UOTe (P4/nmm): calculated and measured properties

Band gap: calculated: GGA-PBE 0.00 eV; HSE 0.00 eV; r²SCAN 0.00 eV; r2SCAN+rVV10 0.00 eV | experiment: 0 eV (a metal, no gap)
Lattice constant a: calculated: GGA-PBEsol 3.939 Å | experiment: 4.004 Å (PbFCl type); 4 Å (PbFCl type); 4.012 Å (PbFCl type)
Volume: calculated: r²SCAN 20.72 Å³/atom; GGA-PBEsol 19.06 Å³/atom; GGA-PBE 22.3 Å³/atom; HSE 20.04 Å³/atom; r2SCAN+rVV10 20.23 Å³/atom; SevenNet-l3i5 (machine-learned potential) 20.24 Å³/atom | experiment: 20.12 Å³/atom (diffraction)
Density: calculated: r²SCAN 10.19 g/cm³; GGA-PBEsol 11.08 g/cm³; r2SCAN+rVV10 10.44 g/cm³; GGA-PBE 9.47 g/cm³; HSE 10.54 g/cm³ | experiment: 10.55 g/cm³ (tetragonal)
Lattice constant c: calculated: GGA-PBEsol 7.391 Å | experiment: 7.501 Å (PbFCl type); 7.491 Å (PbFCl type)